According to HSEsol, BaTiSi3O9 (space group P-6c2) has a K_0 of 125 GPa. Experimentally, BaTiSi3O9 (P-6c2) has a bulk modulus of 117.9 GPa (benitoite, low-pressure hexagonal, single crystal, single-crystal X-ray diffraction compression).